First-principles data

In the lab, Ir2EuSi2 (I4/mmm) shows a = 4.066, c = 10.022 Å (10 K, synchrotron powder diffraction). At the r2SCAN+D3 level, Ir2EuSi2 (I4/mmm) shows an a-axis lattice constant of 4.084 Å and a lattice constant c of 10.079 Å.
At the r2SCAN with HSE06 band edges level, a Sr-on-Au antisite defect (Sr_{Au}) in Au2SrO4 (I41/a) (remark: further charges may be stable) shows an unpaired-electron count n_unp at a net charge of 0 of 1 and an unpaired-electron count n_unp at a net charge of -1 of 0.00.
According to r2SCAN, Zr4N3 (C2/m) has an rms displacement u_rms of Zr along [100] at T = 298 K of 0.056 Å, a u_rms(Zr) along b at 298 K of 0.056 Å, a root-mean-square displacement of zirconium along the c axis at 298 K of 0.056 Å, an rms displacement u_rms of N along [100] at T = 298 K of 0.065 Å, a u_rms(N) along b at 298 K of 0.063 Å and a root-mean-square displacement of nitrogen along the c axis at 298 K of 0.065 Å.
According to r2SCAN, PdCuSn4 (I4/mcm) has a L* of 88, a CIELAB a* (+ red, − green) of 0.00, a CIELAB b* of 0.00 and a C* of 1.
At the PBEsol level, Sc3Co4Sn (R-3m) (remark: the magnetic order is undecided) shows a net magnetization of 0.12 μB/atom.
At the r2SCAN+rVV10 level, AgSrTeBr (R-3m) shows a m_e* (∥ ab) of 0.22 m0 and an electron effective mass along the c axis of 0.38 m0.
At the PBEsol level, Ga2Mn3Si4 (Cmcm) shows a bulk modulus of 178 GPa.
According to HSE06, Au on Ta's site in amorphous Ta2O5 (remark: this method missed its lab check; a learned potential made the glass) has a standard deviation over sites of the vertical charge transition level above the VBM, charge 0 to -1 of 0.52 eV, a standard deviation over sites of the vertical charge transition level above the VBM, charge -1 to -2 of 0.41 eV, a standard deviation over sites of the vertical charge transition level above the VBM, charge -2 to -1 of 0.18 eV, a standard deviation over sites of the vertical charge transition level above the VBM, charge -2 to -3 of 0.19 eV, a standard deviation over sites of the vertical charge transition level above the VBM, charge -3 to -2 of 0.66 eV and a standard deviation over sites of the vertical charge transition level above the VBM, charge -3 to -4 of 0.54 eV.
At the r2SCAN+rVV10 level, SnTl8O6 (R-3) shows a ⟨V_Bader⟩(Tl) of 27.0 Å³, a ⟨V_Bader⟩(Sn) of 10.3 Å³ and a ⟨V_Bader⟩(O) of 13.4 Å³.
According to rev-vdW-DF2, W2As2Se (R-3m) has a near-Fermi-level density of states (DOS, window half-width ≈ 0.2 eV) of 0.498 states/eV per atom.
According to r2SCAN, Nb4B (P4/nbm) has a formation energy per atom of -0.04 eV/atom.
At the r2SCAN + SOC level, WSe2 (P63mc) (remark: The undoped crystal's own electrons and holes change the coefficient by 10 μV/K or more up to 10¹⁸ per cm³ at 900 K, and the second set's often at heavier doping and lower temperature too. Those values hang on the gap, and on giving electrons and holes the same relaxation time. r2SCAN usually makes a gap too narrow. HSE06 gives these bands a gap of 1.46 eV) shows a S (undoped, τ ∝ 1/DOS, 600 K) of 471 μV K⁻¹ and a S (undoped, τ ∝ 1/DOS, 900 K) of 321 μV K⁻¹.